[HSEsol] Pd₅K₁₀Cl₂₄ [P4mm]: formation energy from the elements = -1.42 eV atom⁻¹
[DFT (PBEsol)] CuIr [P6̄m2]: formation energy from the elements = 0.15 eV atom⁻¹
[DFT-LDA] ZnCuN [F4̄3m]: electronic density of states near the Fermi level (within about 0.2 eV) = 0.139 states/eV per atom
[DFT (r2SCAN)] RhIrAgCu [P3m1]: Debye temperature from elastic constants = 323.4 K
[DFT (PBEsol)] rutile rhodium dioxide, at 1.5 GPa: volume = 10.2 Å^3/atom
[DFT (r2SCAN)] molybdenum triboride (MoB₃) [R3̄m]: crystallographic density Dx = 5.81 g/cm^3, energy relative to competing phases = 2 meV atom⁻¹, total density of states (TDOS) at EF = 0.11 per eV per atom
[DFT (r2SCAN)] SnLu₂S₄ [Fd3̄m]: volume = 26.2 Å^3/atom
[r2SCAN+rVV10] Sn₂Cs₂S₅ [C2/c]: crystallographic density Dx = 4.15 g/cm^3, energy relative to competing phases = 2 meV atom⁻¹, cohesive energy Ec = 3.60 eV atom⁻¹
[hybrid DFT (HSE06)] Cs2SnSb2 [Ibam]: computed smallest direct gap = 1.42 eV
[DFT (PBEsol)] sinoite (disilicon dinitride oxide), at 8 GPa: computed VBM–CBM gap = 5.40 eV
[DFT (PBEsol)] cubic rubidium antimonide [Fm3̄m]: lowest optical phonon frequency at Γ (imaginary shown as negative) = 44.37 cm^-1, optical birefringence (extraordinary minus ordinary) = 0.000
[DFT (r2SCAN)] cadmium thiocyanate (Cd(SCN)₂) [P2₁/c]: total (electronic + ionic) dielectric constant = 9.5
[HSE06@PBE] AlGa₂P₃ [I4̄m2]: computed VBM–CBM gap = 2.28 eV
[PET-OMAD-S+D3(BJ) (machine-learned potential)] Hg3Bi2S2Cl8 [C2/m]: volume = 25.1 Å^3/atom [experiment: volume 26.40 Å³/atom (293 K, diffraction)]
[DFT (r2SCAN)] NaLiSiS3 [Cc]: formation energy from the elements = -1.18 eV atom⁻¹
[r2SCAN+rVV10] Ba₃BO₃As [P6₃/mmc]: volume = 22.7 Å^3/atom [experiment: volume 22.50 Å³/atom (diffraction)]